WMoN4 in P-6m2, #187, (11-20) in-plane biaxial strain of +1% | CHGNet 0.3.0 (machine-learned potential) | elastic strain energy 1.976 meV atom⁻¹ | mean in-plane stress (negative in compression) 3.118 GPa
NbIr7 in Fm-3m | r2SCAN | mean atomic volume 14.5 A^3/atom
Th2KCs3Te6 in C2/m, #12 | r²SCAN+rVV10 | 5p orbital population per Cs atom (occupied states) 6.0 | barycentre of the filled part of the Cs 5p band referenced to the valence band edge Ev -8.52 eV | 3p orbital population per K atom (occupied states) 6.0 | barycentre of the filled part of the K 3p band referenced to the valence band edge Ev -13.14 eV | 6d orbital population per Th atom (occupied states) 2.4 | 5f orbital population per Th atom (occupied states) 0.6
HfZn2O4 in C2/m, #12, 300 K | r2SCAN | lattice thermal conductivity along the a axis within a single 100 nm grain 4.8 W m-1 K-1 | b-axis κph within one 100 nm crystallite 9.9 W m-1 K-1 | lattice thermal conductivity along the c axis within a single 100 nm grain 6.0 W m-1 K-1
β-Nb2C in P-31m, #162 | r2SCAN | K0 250 GPa
Mo2EuTlO8 in P4/nnc, #126, (201) slab, terminated by O (out of Mo2O2), with Tl (out of TlEu), O, half a plane of Mo2O2, O, O, Eu (out of TlEu), O, O, O, Mo2O (out of Mo2O2) and O beneath | r2SCAN | mean of the two principal surface stresses (tension positive) 0.9 N/m
Al4NP2As in P-4m2 | GFN1-xTB (tight binding) | lowest optical phonon frequency at Γ (imaginary shown as negative) 62.16 1/cm
Ga4Sc3 in I4/mmm, #139 | r2SCAN | imaginary part of the interband dielectric function at 3 eV 11 | imaginary part of the interband dielectric function at 5 eV 12
PdSe2 in C2/c, #15, (110) slab, terminated by half a plane of Pd, with Se beneath, from the bulk band edges | r2SCAN | surface electron affinity 5.05 eV; vs expt.: PdSe2 (Pbca): surface electron affinity 4.35 eV (nanostructure, 10.5 nm thick nanosheet)
NiTiTeO6 in P42nm | the RPA on the spins' coupling (on r²SCAN+U's orbitals) (remark: too small to rank the orders) | RPA energy difference ΔE = E(AFM) − E(FM) -4 meV per magnetic atom
UPt3Rb2Se6 in Fmmm, #69 | r²SCAN+rVV10 | density-of-states mass of conduction electrons 2.7 m₀ | Nc at 300 K 1.1e+20 cm^-3 | CB1–CB2 separation within the CBM spin channel 0.04 eV | energy separation to the opposite-spin conduction band minimum 0.49 eV | hole mass 2.8 m₀ | hole density-of-states effective mass 1.6 m₀
La4ZnSe2S in P2/m | r²SCAN+rVV10 | mean atomic volume 27.9 A^3/atom
Ga3PSe2 in R3m, #160 | the study of doping limits (r²SCAN+rVV10, against HSE06's band edges) | p-type doping limit above the VBM 0.06 eV | n-type doping limit (E_CBM − EF) 0.48 eV
LiCsBr2 in P4/mmm, #123 | PBEsol | D_calc 3.295 g cm⁻³ | mean NN distance 3.348 Å | mean Li–neighbor distance (6 nearest neighbors) 3.355 Å | mean Cs–neighbor distance (6 nearest neighbors) 3.355 Å
P63/mmc Mg(0001) on F-43m ZnS(110) | r²SCAN+rVV10 | shortest nearest-neighbour distance across the interface 2.48 Å | interfacial dipole energy -0.749 eV
ZnLa6N2 in I4/mmm, #139 | r²SCAN+rVV10 | electric field gradient Vzz at Zn 1.22 ×10²¹ V/m² | zinc electric field gradient (EFG) asymmetry parameter 0.00 | size of the Zn NMR quadrupolar coupling CQ 3.59 MHz | highest Zn NQR frequency 1.08 MHz | electric field gradient Vzz at N -1.58 ×10²¹ V/m² | nitrogen electric field gradient (EFG) asymmetry parameter 0.00
MgErKCl6 in P-31c, #163 | r²SCAN+rVV10 (remark: 4f levels left out) | computed direct band gap 6.04 eV
B3N3H3F3 in R-3c, #167 | r²SCAN+rVV10 | electric field gradient Vzz at B 2.52 ×10²¹ V/m² | boron electric field gradient (EFG) asymmetry parameter 0.75 | size of the B NMR quadrupolar coupling CQ 2.47 MHz | highest B NQR frequency 1.35 MHz | electric field gradient Vzz at N 3.62 ×10²¹ V/m² | nitrogen electric field gradient (EFG) asymmetry parameter 0.95
SnPbSr2Se4 in P2/m, #10 | r²SCAN+rVV10 | mean Bader effective charge QB of Sr 1.49 e | mean Bader effective charge QB of Pb 0.98 e | mean Bader effective charge QB of Sn 0.97 e | mean Bader effective charge QB of Se -1.23 e
Au2AgMg4 in R-3m, #166 | r2SCAN | ρλ along the worst axis 20.2 ×10⁻¹⁶ Ω m²
Zn2MgO3 in P-3m1, #164 | LMBJ | computed electronic band gap 3.59 eV; vs expt.: Zn2MgO3 (alloy, P63mc): band gap 3.99 eV (film, optical transmission)
La2AuO2 in I4/mmm | r2SCAN | ΔEf -2.76 eV/atom
TaGaSrO5 in C2/c, #15, Ga-on-Sr antisite (Ga_{Sr}) | HSE06 | (+/−) thermodynamic transition level above the valence band edge 3.39 eV | (+/−) thermodynamic transition level below the conduction band edge 1.83 eV
PdCuZn2 in P4/mmm | r2SCAN | single-crystal elastic constant C11 182 GPa | single-crystal elastic constant C12 116 GPa | single-crystal elastic constant C13 139 GPa | single-crystal elastic constant C33 164 GPa | single-crystal elastic constant C44 83.2 GPa | single-crystal elastic constant C66 52.4 GPa
RhZnAl4 in I41/amd | r2SCAN | avg. Im ε_inter for λ from 800 to 2500 nm 31
non-crystalline Se0.52Ge0.3As0.11S0.07 | r²SCAN+rVV10 (remark: a learned potential made the glass) | material density 4.208 g cm⁻³ | modulus of elasticity in tension 19.834 GPa | average number of nearest neighbors per atom 2.689 | mean bond length 2.384 Å | formation energy -0.171 eV/atom
HgCl2 in Pnma, #62, after r2SCAN+rVV10 structural relaxation | DD-r²SCANH with spin-orbit coupling | computed direct band gap 5.29 eV; vs expt.: band gap 4.4 eV
Zr2FeGe in P21/m | r2SCAN | Neel temperature 577 K | molecular-field ordering temperature 778 K | paramagnetic Curie–Weiss temperature -417 K | magnon band width 387 meV | highest magnon speed 110 km s⁻¹ | spin-wave velocity along the slowest direction 84 km s⁻¹
CdZn2Se3 in Cc | r²SCAN + SOC | intrinsic conductivity normalised by the scattering time τ along the axis of highest σ at 900 K 0.00070 ×10¹⁸ per Ω m s | undoped σ/τ along the second-best conducting axis at 900 K 0.00069 ×10¹⁸ per Ω m s | undoped electrical conductivity over relaxation time along the third principal axis at 900 K 0.00068 ×10¹⁸ per Ω m s
Al2BaSe4 in Cccm, #66 | r²SCAN+rVV10 shifted to the HSE06 gap | direct absorption edge (α = 1 μm⁻¹) 4.38 eV | computed energy difference ΔE (absorption onset minus band gap) 0.35 eV | direct absorption edge (α = 10 μm⁻¹) 4.92 eV | optical absorption coefficient for vertical transitions at a wavelength of 589 nm 0.00 per μm | ideal solar cell efficiency η (thickness L = 0.5 μm, direct absorption) 0.0 %
AcLaLi4K2As4 in C2/m, #12, (001) in-plane biaxial strain of +0.5% | r2SCAN | longest La–X distance (X = first-shell neighbor) 3.406 Å | εzz (z normal to the (001) plane) -0.232 %
ZnCdMgS3 in P63mc, #186 | r2SCAN | computed electronic band gap 2.26 eV